First-principles data

We ran HSE06 on BeCl2 in P42/nmc and found that its theoretical Eg^dir is 7.06 eV. When GeNbSe in C2/m is calculated with r2SCAN+rVV10, the bulk modulus K is 121 GPa. When monoclinic Cs₂Hg(CO₃)₂ in No. 12 is calculated with r2SCAN, the 5p orbital population per Cs atom (occupied states) is 6.0, the Cs 5p-band center vs. VBM (occupied states) is -7.14 eV, the 5d orbital population per Hg atom (occupied states) is 9.9, the Hg 5d-band center vs. VBM (occupied states) is -6.04 eV, the 2p orbital population per C atom (occupied states) is 1.4 and the C 2p-band center vs. VBM (occupied states) is -6.34 eV. We ran r2SCAN+rVV10 on orthorhombic GeSb₂Te₄ in No. 55 and found that its average phonon frequency is 95 cm⁻¹, its Debye temperature from the mean phonon frequency is 183 K, its largest gap in the phonon spectrum is 0 cm⁻¹, its zero-point energy is 17.7 meV atom⁻¹ and its specific heat cv at 298 K is 0.207 J g⁻¹ K⁻¹. As measured, GeSb2Te4 (trigonal layered septuple-layer structure with Ge/Sb site disorder, R-3m) has a Debye temperature of 164 K (single crystal, calorimetric, low-temperature heat capacity fit). When tetragonal NaAlSi in No. 129 is calculated with LDA, the D(E) averaged from about 0.2 eV below to about 0.2 eV above EF is 0.145 states/eV per atom. We ran r2SCAN+rVV10 on P-4m2 AlInP2(112) [zincblende (110)] on Pbcn CaNb2O6(100) and found that its work of separation (WoS) is 0.74 J/m^2, its shortest interatomic distance across the interface is 1.81 angstrom and its interface dipole is 3.27 eV. When an O interstitial in monoclinic BaSi₂O₅ is calculated with r2SCAN with HSE06 band edges, the charge-state transition level (+2/+1) under the CBM is 6.35 eV, the charge-state transition level (+1/0) referenced to the VBM is 1.39 eV, the donor ionization energy (+1/0) is 5.18 eV, the acceptor ionization energy (0/-1) is 2.99 eV and the charge-state transition level (0/-1) under the CBM is 3.58 eV. When a F-for-O substitution in rhombohedral Y₄Ti₃GeO₁₄ in No. 166 (Wyckoff position 18h (0.14, 0.86, 0.69)) is calculated with r2SCAN with HSE06 band edges (remark: further charges may be stable), the charge-state transition level (+1/0) referenced to the VBM is 3.77 eV and the donor ionization energy (+1/0) is 0.72 eV. When BiSb3S4Te2 in Cm is calculated with HSE06+D3(BJ), the mean atomic volume is 25.8 Å³ per atom. When monoclinic Mg₅GeBr₁₂ in No. 12 is calculated with HSE06, the theoretical energy band gap is 4.21 eV. When monoclinic K₂AcSbS₄ in No. 10 is calculated with PET-OMat-S (machine-learned potential), the frequency of the lowest Γ-point optical mode (negative values denote imaginary frequencies) is -99.75 cm⁻¹. We ran r2SCAN with HSE06 band edges on a Ca-on-Mg antisite in orthorhombic Ca₃MgO₄ in No. 65 (at the allowed chemical potentials that minimize its formation energy) (remark: Its formation energy is below zero at every Fermi level, so either the crystal takes up this defect in bulk, or a competing phase that would limit it isn't listed) and found that its defect formation energy of the 0 charge state for EF at the valence band edge is -0.48 eV. When orthorhombic Cu₂GaBSe₄ in No. 40 is calculated with PET-OMat-S (machine-learned potential), the Voigt–Reuss–Hill shear modulus is 31.40 GPa, the Hill-averaged Young's modulus is 81.73 GPa, the Hill-averaged Poisson ratio is 0.301, the vL (polycrystal) is 4.505 km s⁻¹, the S-wave velocity of the polycrystalline material is 2.402 km s⁻¹ and the Debye characteristic temperature from elastic data is 294.5 K. When a (101̄1)-oriented surface of trigonal Sr₂CaBi₂ in No. 164 (Sr termination above Bi) is calculated with r2SCAN+rVV10, the surface energy γ is 0.55 J/m^2. We ran r2SCAN on hexagonal Ra₃Rh(CN)₃ in No. 176 and found that its main component Vzz of the EFG tensor at N is -3.94 ×10²¹ V/m², its N quadrupolar asymmetry parameter ηQ is 0.75, its absolute value of the nuclear quadrupole coupling constant of nitrogen is 1.95 MHz and its maximum nitrogen nuclear quadrupole resonance (NQR) frequency is 1.82 MHz. When A15 V₃Ga ((001) in-plane biaxial strain of +3%, no out-of-plane cell relaxation) is calculated with r2SCAN, the frequency of the lowest Γ-point optical mode (negative values denote imaginary frequencies) is 15.60 cm⁻¹. When Ba2VO(PO4)2 in C2/c (at 300 K) is calculated with r2SCAN+U, the a-axis κph within one 100 nm crystallite is 1.1 W/(m K), the lattice thermal conductivity along the b axis within a single 100 nm grain is 0.70 W/(m K) and the intragrain lattice thermal conductivity along c for a grain size of 100 nm is 1.5 W/(m K). When BN2S2OF7 in P21/m is calculated with r2SCAN+rVV10 shifted to the HSE06 gap, the threshold energy for direct absorption of 1 per micrometer is 7.74 eV, the theoretical onset–gap separation (E_onset − E_gap) is 0.22 eV, the threshold energy for direct absorption of 10 per micrometer is 8.04 eV, the 589 nm absorption coefficient due to k-conserving transitions is 0.00 per μm and the ideal PCE at 0.5 μm absorber thickness (direct transitions only) is 0.0 %. We ran HSE06+SOC on free holes in monoclinic LiY₃Si₂O₈F₂ in No. 15 (remark: The holes are so heavy that they may hop rather than move in bands, which the calculation assumes) and found that its (S²σ/τ)_max at T = 300 K is 8.4 ×10¹⁰ W/(m K² s). We ran r2SCAN on rhombohedral Ca₃Rh₇Zn₂ in No. 166 and found that its plasma frequency ωp is 3.25 eV, its vF,rms is 3.15 ×10⁵ m/s, its ρ·λ is 16.0 ×10⁻¹⁶ Ω m², its min. plasma freq. is 1.79 eV, its ωp,max is 3.77 eV and its resistivity × MFP along the best axis is 11.9 ×10⁻¹⁶ Ω m². We ran r2SCAN with HSE06 band edges on a vacant Cd site in beta-NaFeO2-type CdGeN₂ (reservoirs: phases into which the host would decompose) and found that its formation energy with the Fermi level at midgap is 4.35 eV. We ran r2SCAN+SOC on electron carriers in tetragonal Ga₂SiTe in No. 122 (remark: The undoped crystal's own electrons and holes change the coefficient by 10 μV/K or more up to 10¹⁸ per cm³ at 900 K, and the second set's often at heavier doping and lower temperature too. Those values hang on the gap, and on giving electrons and holes the same relaxation time. r2SCAN usually makes a gap too narrow. HSE06 gives these bands a gap of 1.28 eV) and found that its Seebeck coefficient S at T = 300 K and doping concentration 1e+18 cm⁻³ is -541 uV/K, its Seebeck coefficient S at T = 300 K and doping concentration 1e+19 cm⁻³ is -346 uV/K, its Seebeck coefficient S at T = 300 K and doping concentration 1e+20 cm⁻³ is -168 uV/K and its Seebeck coefficient S at T = 300 K and doping concentration 1e+21 cm⁻³ is -52 uV/K. We ran r2SCAN+U on triclinic SrMgCo(PO₄)₂ in No. 2 and found that its root-mean-square displacement of Sr along one axis at 298 K is 0.092 angstrom, its root-mean-square displacement of Mg along one axis at 298 K is 0.110 angstrom, its root-mean-square displacement of Co along one axis at 298 K is 0.083 angstrom, its root-mean-square displacement of P along one axis at 298 K is 0.077 angstrom and its root-mean-square displacement of O along one axis at 298 K is 0.098 angstrom. We ran r2SCAN on La2Pt in Pnma and found that its bulk resistivity times mean free path along the axis where the product is largest is 30.5 ×10⁻¹⁶ Ω m². When a (101̄0)-oriented surface of hexagonal SrNiO₃ in No. 186 (4.6 Å thick) is calculated with LDA+U, the surface ionization energy is 4.20 eV. We ran r2SCAN+U on Fe2WO6 in Pbcn and found that its bulk modulus K is 206 GPa. When monoclinic LaIn₃S₆ in No. 11 is calculated with r2SCAN, the modulus of elasticity in shear is 27.9 GPa, the Young's modulus (Y) is 73.7 GPa, the Poisson's ratio is 0.32, the calculated density is 4.96 g/cm³, the inverse volume compressibility is 66.2 GPa and the A^U is 0.41. Measurements on LaIn3S6 (orthorhombic, Pbam) find a density of 4.1 g/cm³ (directly measured density). We ran HSE06 on Ta2NbO6 in P42/mnm and found that its size of the largest magnetic moment inside any niobium atomic sphere is 0.39 μ_B. We ran r2SCAN on tetragonal YCoGa₃Ge in No. 107 and found that its unscreened plasma energy of the conduction electrons is 3.44 eV, its lowest principal unscreened plasma frequency is 1.81 eV, its lowest volume plasmon energy Ep is 15.16 eV, its solar absorptance αs (opaque) is 43 %, its T_lum (film thickness 10 nm) is 19 % and its hyperbolic window width is 0.00 eV. We ran PET-OMat-S (machine-learned potential) on hexagonal Ti₆NiAs₂ in No. 189 (remark: without LO-TO splitting) and found that its highest optical phonon frequency at Γ is 296 cm⁻¹. When a pair made of a N-for-O substitution and a F-for-O substitution in cubic Y₂O₃ is calculated with HSE06 (remark: F_O–N_O(+5) may not be converged), the metastable charge-state transition level (+5/+4) referenced to the VBM is 1.06 eV and the metastable charge-state transition level (+5/+4) under the CBM is 4.59 eV. We ran HSE06 on Sr2MgTaO6 in Fm-3m and found that its theoretical energy band gap is 0.00 eV.